Simulation summary

Task: estimate the r2SCAN meta-GGA result for Gd2Hf2O7 (gadolinium hafnium oxide) (space group C2/m) (at 600 kelvin).
Answer: median mean free path of heat carriers 15 nm, median group velocity of heat-carrying phonons 2.5 km/s and median phonon scattering time for heat-carrying modes 5.9 ps

Q: What does r2SCAN+D3(BJ)-ATM give for Zr substituting for In in chalcopyrite CuInS2 (space group I-42d) (1 in 8)?
A: The net spin magnetization integrated over the cell is 0.926 μ_B and the maximum site-projected spin moment is 0.434 μ_B.

Task: estimate the r2SCAN+rVV10 result for CsPdTe (cesium palladium telluride) (space group C2/m).
Answer: principal component of the electric field gradient at the cesium site -4.90 ×10²¹ V/m², EFG asymmetry parameter η at the Cs site 0.04, absolute value of eQV_zz/h at the cesium nucleus 0.407 MHz, highest Cs NQR frequency 0.087 MHz, principal component of the electric field gradient at the palladium site 4.60 ×10²¹ V/m² and EFG asymmetry parameter η at the Pd site 0.88

Task: estimate the r2SCAN meta-GGA result for Y3Rh7Zn2 intermetallic (space group R-3m) (remark: metallic, and in good metals electrons carry most of the heat).
Answer: B/G 2.81, speed of longitudinal sound waves 5.14 km/s, vt 2.53 km/s, mean acoustic wave velocity 2.84 km/s, ΘD 329 K and κ_min 0.86 W/m-K

Q: What does r2SCAN meta-GGA give for TiMoC2 (titanium molybdenum carbide) (space group R3m)?
A: The average imaginary part of the interband relative permittivity (800–2500 nm) is 6.9.

Task: estimate the r2SCAN meta-GGA result for a vacant P site in zinc-blende GaP (space group F-43m) (remark: v_P(-3) can rearrange into a lower defect; v_P can rearrange into a lower defect; a lower state of v_P(-3) may be missing).
Answer: E(−3/−1) - E_VBM 1.74 eV

Task: estimate the PBE0 result for Si substituting for Hf paired with Sr substituting for Hf in polar orthorhombic HfO2 (space group Pca21) (remark: the host may rearrange around Si_Hf–Sr_Hf(0)).
Answer: E(−2/0) - E_VBM 2.01 eV

Task: estimate the r2SCAN with HSE06's shift result for amorphous 77.6HfO2·9.3Al2O3·13.1SiO2 (remark: a learned potential made the glass).
Answer: theoretical Tauc gap energy ET 5.70 eV and refractive index at 633 nm 1.972

Task: estimate the r2SCAN meta-GGA result for ScRh2PtB (scandium rhodium platinum boride) (space group P4/mmm).
Answer: mean atoms-in-molecules (AIM) basin volume for Sc 10.3 Å^3, mean atoms-in-molecules (AIM) basin volume for Rh 17.3 Å^3, mean atoms-in-molecules (AIM) basin volume for Pt 19.7 Å^3 and mean atoms-in-molecules (AIM) basin volume for B 5.7 Å^3

Task: estimate the LC-ωPBE result for Zr substituting for Ba (6-fold site) in Ba3V2O8 (space group R-3m) (16.7% Zr) (remark: doubtful: the cells may differ in a second way, such as a distortion that only some of them made, so their differences needn't come from the stated change).
Answer: theoretical largest gap near EF 8.577 eV, theoretical E_LUMO − E_HOMO 8.577 eV and maximum site-projected spin moment 1.554 μ_B
Measurements on undoped Ba3V2O8 (R-3m) find an optical gap of 3.57 eV (powder, diffuse reflectance edge).

Task: estimate the r2SCAN+rVV10 result for Ta8Co (space group I4/mmm).
Answer: mean atomic volume 17.1 A^3/atom

Q: What does r2SCAN meta-GGA give for NbWMo4 intermetallic (space group C2/m)?
A: The principal component of the electric field gradient at the niobium site is 1.04 ×10²¹ V/m², the EFG asymmetry parameter η at the Nb site is 0.51, the absolute value of eQV_zz/h at the niobium nucleus is 8.04 MHz, the highest Nb NQR frequency is 1.31 MHz, the principal component of the electric field gradient at the tungsten site is -4.17 ×10²¹ V/m² and the EFG asymmetry parameter η at the W site is 0.40.

Task: estimate the r2SCAN meta-GGA result for SrRhSn intermetallic (space group C2/m).
Answer: bulk modulus 46 GPa

Q: What does HSE06 hybrid DFT give for the (110) surface of Ba3P2 (space group Ia-3) (ending in Ba2P over Ba, from the bulk band edges)?
A: The surface ionization potential (IP) is 3.32 eV.

Q: What does r2SCAN+U+rVV10 give for (NH4)2CrF5·6H2O (space group P-3c1)?
A: The width of the fully spin-polarized energy window below the VBM is 1.34 eV and the opposite-spin CBM relative to the overall CBM is 0.40 eV.

Task: estimate the r2SCAN meta-GGA result for Ti2AuAl intermetallic (space group P4/mmm).
Answer: Ti local moment 0.81 μ_B and Au local moment 0.05 μ_B